Computed values

1. Sr2TiPbO6 (R-3): GGA-PBEsol (remark: without LO-TO splitting) highest Γ-point phonon frequency 724 cm⁻¹
2. In3Ni3Rh3ScY2 (Imm2): r²SCAN (remark: without LO-TO splitting) highest Γ-point phonon frequency 236 cm⁻¹
3. BP (P-6m2), -1% uniaxial strain along [1-100]: LDA (remark: without LO-TO splitting) highest Γ-point phonon frequency 1007 cm⁻¹; vs experiment: unstrained BP (zinc blende, F-43m): highest zone-centre phonon = 794 cm⁻¹ (300 K, Raman scattering)
4. CSbO3 (R-3m): r2SCAN+D3(BJ) (remark: without LO-TO splitting) highest Γ-point phonon frequency 1507 cm⁻¹
5. WMo3Ru4 (P-6m2): MACE-MPA-0 (machine-learned potential) (remark: without LO-TO splitting) highest Γ-point phonon frequency 167 cm⁻¹
6. cesium silver iodide (Cs2AgI) (R3m): r²SCAN (remark: without LO-TO splitting) highest Γ-point phonon frequency 66 cm⁻¹
7. gallium orthovanadate (GaVO4) (P2/c): r²SCAN (remark: without LO-TO splitting) highest Γ-point phonon frequency 1005 cm⁻¹
8. PtNiCu2 (I4/mmm): GGA-PBEsol (remark: without LO-TO splitting) highest Γ-point phonon frequency 254 cm⁻¹
9. NbO2 (Pa-3): GGA-PBEsol (remark: without LO-TO splitting) highest Γ-point phonon frequency 550 cm⁻¹
10. strontium bismuth iodide (Sr2BiI) (R-3m): MACE-MPA-0 (machine-learned potential) (remark: without LO-TO splitting) highest Γ-point phonon frequency 108 cm⁻¹
11. CaLaNiCu (Amm2), -1.5% uniaxial strain along [001]: GGA-PBEsol (remark: without LO-TO splitting) highest Γ-point phonon frequency 185 cm⁻¹
12. Ca2SeS (P4/mmm): r²SCAN (remark: without LO-TO splitting) highest Γ-point phonon frequency 222 cm⁻¹
13. bismuth pyrotitanate (Bi2Ti2O7) (P31): r2SCANh (remark: without LO-TO splitting) highest Γ-point phonon frequency 814 cm⁻¹
14. barium phosphide (BaP3) (P21/c): r2SCAN+rVV10 (remark: without LO-TO splitting) highest Γ-point phonon frequency 462 cm⁻¹
15. vanadomalayaite (VCaSiO5): r2SCAN+U (remark: has imaginary modes; without LO-TO splitting) highest Γ-point phonon frequency 981 cm⁻¹
16. SnCdAg2Te3S (Cm): r2SCAN+rVV10 (remark: without LO-TO splitting) highest Γ-point phonon frequency 301 cm⁻¹
17. LuSbO4 (Cmmm): PET-OMAD-S (machine-learned potential) (remark: without LO-TO splitting) highest Γ-point phonon frequency 683 cm⁻¹
18. ScCa2SbO6 (P21/c): r²SCAN (remark: without LO-TO splitting) highest Γ-point phonon frequency 750 cm⁻¹
19. CaScIrPt (Amm2): MACE-MPA-0 (machine-learned potential) (remark: doubtful: it relaxed to a cell whose proportions differ from the given one's by over 8%; without LO-TO splitting) highest Γ-point phonon frequency 216 cm⁻¹
20. BaRuB2O6 (R-3): r²SCAN (remark: has imaginary modes; without LO-TO splitting) highest Γ-point phonon frequency 1190 cm⁻¹
21. alpha-oxovanadium(IV) sulfate: r2SCAN+U+rVV10 (remark: without LO-TO splitting) highest Γ-point phonon frequency 1161 cm⁻¹
22. Li2C5O5·2H2O (C2/c): r2SCAN+rVV10 (remark: without LO-TO splitting) highest Γ-point phonon frequency 3554 cm⁻¹
23. C46H26Br6N8O12 (P-1), P = 3 GPa: rVV10 (remark: without LO-TO splitting) highest Γ-point phonon frequency 3241 cm⁻¹
24. cadmium actinium oxide (CdAc2O4) (I4/mmm), at the lattice parameters of MgAc2O4: MACE-MPA-0 (machine-learned potential) (remark: without LO-TO splitting) highest Γ-point phonon frequency 870 cm⁻¹